Calculated properties

- Pd4Au4Ge [I4/mmm]: HSE06 near-Fermi-level density of states (DOS, window half-width ≈ 0.2 eV) 0.288 states/eV per atom
- (110)-oriented monoclinic BaSr4Ca8 surface [C2/m], 5.2 Å thick layer: PBEsol near-Fermi-level density of states (DOS, window half-width ≈ 0.2 eV) 1.419 states/eV per atom
- LaZnSi2 [P21/m]: PBEsol+D3(BJ) near-Fermi-level density of states (DOS, window half-width ≈ 0.2 eV) 0.364 states/eV per atom
- orthorhombic Cu2GeTe3 [Imm2]: LDA near-Fermi-level density of states (DOS, window half-width ≈ 0.2 eV) 0.183 states/eV per atom
- hexagonal YMoC2 [P63/mmc], using the ScMoC2 cell parameters: HSE12+SOC near-Fermi-level density of states (DOS, window half-width ≈ 0.2 eV) 0.298 states/eV per atom
- trigonal La2Fe3 [P-3m1]: MS-PBEl near-Fermi-level density of states (DOS, window half-width ≈ 0.2 eV) 0.828 states/eV per atom, spin polarisation of the electronic states near the Fermi level 13.78 %, maximum site-projected spin moment 1.737 Bohr magnetons
- tetragonal FeRh2In [P4/mmm]: N12 near-Fermi-level density of states (DOS, window half-width ≈ 0.2 eV) 0.878 states/eV per atom, avg. Fermi velocity vF 2.214 10⁵ m/s, spin polarisation of the electronic states near the Fermi level -73.85 %, Hill-averaged shear modulus GH 53.00 GPa, VRH-averaged elastic modulus E 145.0 GPa, elastic constant C11 210.8 GPa
- 6R-TaSe2 [R3m], +1% biaxial strain in the (0001) plane: r2SCAN+D3(BJ) near-Fermi-level density of states (DOS, window half-width ≈ 0.2 eV) 0.614 states/eV per atom, total energy per atom referenced to zero strain 2.739 meV per atom, mean biaxial stress (tension positive) 1.944 GPa
- tetragonal ZrS [P4/nmm], +2% [100] uniaxial strain: HSE12s near-Fermi-level density of states (DOS, window half-width ≈ 0.2 eV) 0.495 states/eV per atom, avg. Fermi velocity vF 5.710 10⁵ m/s
- hexagonal BaCdGe [P63/mmc]: OFR2 near-Fermi-level density of states (DOS, window half-width ≈ 0.2 eV) 0.157 states/eV per atom
- orthorhombic HfRuGa2 [Cmcm]: HSE06 near-Fermi-level density of states (DOS, window half-width ≈ 0.2 eV) 0.537 states/eV per atom
- trigonal ZrTaSnS6 [P3m1], at a pressure of 1 GPa: HSE06+D3(BJ) near-Fermi-level density of states (DOS, window half-width ≈ 0.2 eV) 0.222 states/eV per atom
- Y2Co2CIn2 [C2/m]: LDA near-Fermi-level density of states (DOS, window half-width ≈ 0.2 eV) 0.638 states/eV per atom
- tetragonal Ti2Ni4InGa [P4/mmm]: HSEsol (remark: doubtful: it relaxed to a cell whose proportions differ from the given one's by over 8%) near-Fermi-level density of states (DOS, window half-width ≈ 0.2 eV) 0.570 states/eV per atom
- cubic Co2FeSi [Fm-3m]: v2-sregTM near-Fermi-level density of states (DOS, window half-width ≈ 0.2 eV) 0.633 states/eV per atom, avg. Fermi velocity vF 3.365 10⁵ m/s, spin polarisation of the electronic states near the Fermi level -48.87 %, maximum site-projected spin moment 2.910 Bohr magnetons; vs experiment: ordered moment = 2.6 μB (L2_1 full Heusler, for Fe, 300 K, XMCD at L2)
- cubic ZrIrCuIn [F-43m]: SCAN near-Fermi-level density of states (DOS, window half-width ≈ 0.2 eV) 0.652 states/eV per atom, avg. Fermi velocity vF 4.026 10⁵ m/s